Simulation summary

Te2Se (P63mc) by r²SCAN+rVV10 → average on-site force constant of Te 81 N/m, average on-site force constant of Se 55 N/m
CdSiN2 (I-42d) by r²SCAN → NLO coefficient d_powder 3.31 pm/V, d_max for E(2ω) ∥ E(ω) 4.52 pm/V, Miller δ 0.040 pm/V
SrCdGeCl6 (P42nm) by r²SCAN+rVV10 shifted to the HSE06 gap → ordinary refractive index at 589 nm 1.95, index of refraction for c-polarized light (589 nm) 1.97
Sr10Fe5WMo4O30 (P-1) by r²SCAN+U → elastic shear modulus 62.5 GPa, modulus of elasticity in tension 166 GPa, Poisson's ratio (μ) 0.33, density ρ 5.91 g/cm^3, bulk modulus (K) 159 GPa, elastic anisotropy (universal index) 0.41
C14Cl10 (P-1) by r²SCAN+rVV10 → atomic volume 16.7 Å3/atom; vs experiment: volume = 17.00 Å³/atom (100 K, diffraction)
C2H6KN4O4P (Fdd2), free carriers (electrons) by HSE06 + spin-orbit coupling (remark: The electrons are so heavy that they may hop rather than move in bands, which the calculation assumes) → Seebeck coefficient S at T = 300 K and doping concentration 1e+18 cm⁻³ -787 uV/K, Seebeck coefficient S at T = 300 K and doping concentration 1e+19 cm⁻³ -588 uV/K, Seebeck coefficient S at T = 300 K and doping concentration 1e+20 cm⁻³ -390 uV/K, Seebeck coefficient S at T = 300 K and doping concentration 1e+21 cm⁻³ -189 uV/K
intermetallic LaRh (Pnma) by r²SCAN → absorptive part of the interband relative permittivity at 0.5 eV 50, absorptive part of the interband relative permittivity at 0.75 eV 53, absorptive part of the interband relative permittivity at 1 eV 34, absorptive part of the interband relative permittivity at 1.25 eV 31, absorptive part of the interband relative permittivity at 1.5 eV 31, absorptive part of the interband relative permittivity at 2 eV 28
WO(PO4) (Fddd) by r²SCAN+U shifted to the HSE06 gap → RI (long-wavelength limit) 2.11, high-frequency dielectric constant ε_∞ 4.43, refractive index at 589 nm 2.08, long-wavelength refractive-index anisotropy 0.237, birefringence (λ = 589 nm) 0.099, threshold energy for direct absorption of 1 per micrometer 1.29 eV
intermetallic NbMo (Cmmm) by r²SCAN-L → atomic volume 16.8 Å3/atom
CrIr4, (110) film, about 8 Å thick ({210} on the underlying cubic axes), with Au for the outermost Ir by HSE → mean density of states in a window of roughly ±0.2 eV centred on E_F 0.492 states/eV per atom, spin polarisation of the electronic states near the Fermi level 26.35 %, maximum atom-resolved spin moment 3.249 μB
Cs3Sr(BO3)2 (P-3m1) by r²SCAN → spectral reflectance R(λ) at 450 nm 6 %, spectral reflectance R(λ) at 550 nm 5 %, spectral reflectance R(λ) at 633 nm 4 %, spectral reflectance R(λ) at 650 nm 4 %
cesium silver lead chloride (CsAgPb2Cl6) (P1) by r²SCAN+rVV10 shifted to the HSE06 gap → threshold energy for direct absorption of 1 per micrometer 3.88 eV, calculated absorption onset energy minus bandgap 0.17 eV, threshold energy for direct absorption of 10 per micrometer 4.16 eV, absorption coefficient at 589 nm from direct transitions 0.00 per μm, ideal solar cell efficiency for a 0.5 μm thick absorber with direct absorption only 0.1 %